DFT results

At the PBEsol+DMFT level, LaCoGe (space group P4/nmm, No. 129) (-2.25% (001) biaxial strain) shows a Sommerfeld coefficient of 10.191 mJ/(mol K²).

According to PBEsol+DMFT, TiMnSb (space group P4/nmm) (+1.12% shear strain between [001] and [100]) has a Sommerfeld coefficient of 5.286 mJ/(mol K²).

According to PBEsol+DMFT, MoNi (space group P21/m) has a Sommerfeld coefficient of 5.174 mJ/(mol K²).

According to PBEsol+DMFT, Nb2Si3C5 (space group P3m1, No. 156) has a Sommerfeld coefficient of 11.97 mJ/(mol K²).

According to PBEsol+DMFT, the (010) surface of Ni3AgSn2Sb (space group Cm) (4.1 Å film) has a Sommerfeld coefficient of 11.704 mJ/(mol K²).

At the PBEsol+DMFT level, BaNiGe3 (space group I4mm, No. 107) (cell parameters taken from BaPtGe3) shows a Sommerfeld coefficient of 5.390 mJ/(mol K²).

According to PBEsol+DMFT, PtNi2B (space group Cmcm, No. 63) has a Sommerfeld coefficient of 6.108 mJ/(mol K²).

At the PBEsol+DMFT level, Fe2WCSn (space group P4/mmm) (+2% biaxial strain in the (001) plane, other dimensions held) shows a Sommerfeld coefficient of 130.15 mJ/(mol K²).

According to PBEsol+DMFT, Co2CrS4 (space group P-42m, No. 111) has a Sommerfeld coefficient of 34.489 mJ/(mol K²).

According to PBEsol+DMFT, infinite-layer CaCuO2 has a Sommerfeld coefficient of 3.760 mJ/(mol K²).

According to PBEsol+DMFT, ScNi4Ga (space group F-43m, No. 216) has a Sommerfeld coefficient of 13.524 mJ/(mol K²).

According to PBEsol+DMFT, Ba2CuO3 (space group Immm, No. 71) (+3.6% (001) biaxial strain) has a Sommerfeld coefficient of 1.896 mJ/(mol K²).

At the PBEsol+DMFT level, TiAlB4 (space group P6/mmm, No. 191) (2/2 superlattice) shows a Sommerfeld coefficient of 2.946 mJ/(mol K²).

According to PBEsol+DMFT, TiWVC3 (space group P3m1) (+1% biaxial strain in the (10-10) plane) has a Sommerfeld coefficient of 7.626 mJ/(mol K²).

According to PBEsol+DMFT, Ti2Sn (space group I4/mmm, No. 139) ([001]–[100] shear strain: +2.4%) has a Sommerfeld coefficient of 9.927 mJ/(mol K²).

At the PBEsol+DMFT level, L12 TiCo3 (space group Pm-3m, No. 221) (-2.4% (110) biaxial strain) shows a Sommerfeld coefficient of 22.140 mJ/(mol K²).

According to PBEsol+DMFT, VPdGa (space group P-62m, No. 189) has a Sommerfeld coefficient of 27.591 mJ/(mol K²).

According to PBEsol+DMFT, Ta5Mn4Fe (space group P4/mmm, No. 123) (at 16 GPa) has a Sommerfeld coefficient of 13.13 mJ/(mol K²).

At the PBEsol+DMFT level, beta1-Ni3Si ([110]–[001] shear strain: +6.75%) shows a Sommerfeld coefficient of 7.220 mJ/(mol K²).

At the PBEsol+DMFT level, 3R-NbSe2 shows a Sommerfeld coefficient of 7.911 mJ/(mol K²). In the lab, NbSe2 (P63/mmc) shows a Sommerfeld coefficient of 19.08 mJ/(mol K²) (from 0.6 to 10 K, by relaxation calorimetry, on a single crystal).

At the PBEsol+DMFT level, Ru5Pt3 (space group C2/m, No. 12) shows a Sommerfeld coefficient of 23.496 mJ/(mol K²).

At the PBEsol+DMFT level, WCrNi (space group Imma, No. 74) (-2% (010) biaxial strain) shows a Sommerfeld coefficient of 9.018 mJ/(mol K²).

According to PBEsol+DMFT, Hf3V2C3N2 (space group I4/mmm, No. 139) has a Sommerfeld coefficient of 15.21 mJ/(mol K²).

According to PBEsol+DMFT, V3PtN (space group Pm-3m) has a Sommerfeld coefficient of 17.480 mJ/(mol K²).